Sr2Cu2NiS2O2 (I4/mmm, Z = 2, diffraction) was studied experimentally, and its volume of the unit cell equals 279.1 Å³.